ScMn6AlGe5 (P-6m2), double counting: fixed, kelvin: 600 by r2SCAN+DMFT at 600 K with a fixed double counting, paramagnetic → paramagnet's gap by DMFT 0.0 eV
Sc2Fe2CSn2 (C2/m), (010) slab, d_slab = 8.4 Å by DFT-PBEsol → surface energy 1.7 J/m²
cotunnite-type tin(II) chloride by hybrid DFT (HSE06) → calculated least direct gap 4.16 eV, calculated band gap with spin-orbit coupling 3.86 eV, calculated least direct gap with spin-orbit coupling 4.10 eV; vs experiment: band gap 3.9 eV, band gap 3.9 eV (300 K, diffuse reflectance)
La6Sb5Te (C2/m) by r2SCAN+rVV10 → formation energy -1.6 eV per atom
TiPd2Al (P63/mmc) by TPSS (remark: doubtful: it includes the strain energy of another functional's geometry) → formation energy -0.6 eV per atom
Ca3Gd4O9 (R3) by DFT (r2SCAN) → Neel temperature 3.0 K, mean field temperature 4.4 K, Curie Weiss temperature -2.7 K, magnon bandwidth 0.49 meV, fastest magnon speed 0.083 km/s, slowest magnon speed 0.07 km/s
Sc2Ni6C (Fm-3m) by DFT (r2SCAN) → reflectance (450 nm) 48 %, reflectance (550 nm) 49 %, reflectance (633 nm) 54 %, reflectance (650 nm) 55 %
Co3Ni3Ir (P63/m) by DFT (r2SCAN) → formation energy 0.0 eV per atom
HfZr3V8 (R3m) by DFT (r2SCAN) → plasma frequency 2.75 eV, rms Fermi velocity 1.84 ×10⁵ m/s, resistivity times mean free path 13.4 ×10⁻¹⁶ Ω m², lowest plasma frequency 2.72 eV, highest plasma frequency 2.81 eV, resistivity times mean free path along best axis 12.9 ×10⁻¹⁶ Ω m²
Mg2AuGa2 (C2/m) by DFT (r2SCAN) → elastic constant (C46) 7.5 GPa
BaAc2NpN5 (Immm) by DFT (r2SCAN) → mean Bader charge (Ba) 1.46 e, mean Bader charge (Ac) 1.99 e, mean Bader charge (Np) 2.36 e, mean Bader charge (N) -1.56 e
ferroelectric orthorhombic hafnia, (Mg(Hf)–Si(Hf)) defect complex by hybrid DFT (HSE06) → metastable transition level above valence band (-1/-2) 1.40 eV, metastable transition level below conduction band (-1/-2) 4.68 eV
Ca4MgIr (C2/c) by DFT (r2SCAN) → mean Bader charge (Ca) 1.13 e, mean Bader charge (Mg) -2.05 e, mean Bader charge (Ir) -2.49 e
Mg5MnAg6 (Immm) by DFT (r2SCAN) → formation energy -0.2 eV per atom
Sr2Pt5Au5 (Pmmm) by DFT (r2SCAN) → mean Bader charge (Sr) 1.52 e, mean Bader charge (Pt) -0.35 e, mean Bader charge (Au) -0.26 e
NaFeNbSe3 (P21/m) by DFT (r2SCAN) → electron density of states mass 1.8 m_e, effective density of conduction states at 300 K 5.9e+19 per cm³, distance to the next conduction band of its spin 0.09 eV, hole mass 1.2 m_e, hole density of states mass 4.7 m_e, effective density of valence states at 300 K 2.5e+20 per cm³
KTeO2Br (P21/m) by DFT (r2SCAN) → field gradient Vzz (K) -0.56 ×10²¹ V/m², field gradient's asymmetry (K) 0.56, quadrupole coupling size (K) 0.811 MHz, highest NQR line (K) 0.426 MHz, field gradient Vzz (Te) -62.6 ×10²¹ V/m², field gradient's asymmetry (Te) 0.38
Bi2MgO4 (C2/m), Sm on Bi's site, in the growth that favours it most by r2SCAN with HSE06 band edges → formation energy with Fermi level in mid gap 0.88 eV
Bi6Ti3TeO18 (P1), point defect Va(Te) by r2SCAN with HSE06 band edges → transition level above valence band (-1/-2) 1.39 eV, transition level below conduction band (-1/-2) 2.36 eV, transition level above valence band (-2/-6) 1.61 eV, transition level below conduction band (-2/-6) 2.13 eV
Zn6FeRhO9 (P63/mmc) by r2SCAN+U → shear modulus 51 GPa, Young's modulus 138 GPa
PuNBr (P4/nmm) by r2SCAN+rVV10 → layer net moment 4 μB per formula unit, layer thickness between outermost nuclei 5.64 Å, layer spacing in the crystal 7.97 Å, shortest contact between layers 3.67 Å
sodium telluride (P4/nmm) by DFT-PBEsol → lowest optical phonon at the zone centre (negative if imaginary) 57.27 cm⁻¹
CuGaSeS (I212121), point defect H(i) by hybrid DFT (HSE06) → transition level above valence band (+1/-1) 1.14 eV, transition level below conduction band (+1/-1) 0.60 eV
amorphous zirconium aluminum tantalum oxide (Zr0.66Al0.21Ta0.13O1.96) by DFT (r2SCAN) (remark: a learned potential made the glass) → static dielectric constant 21.203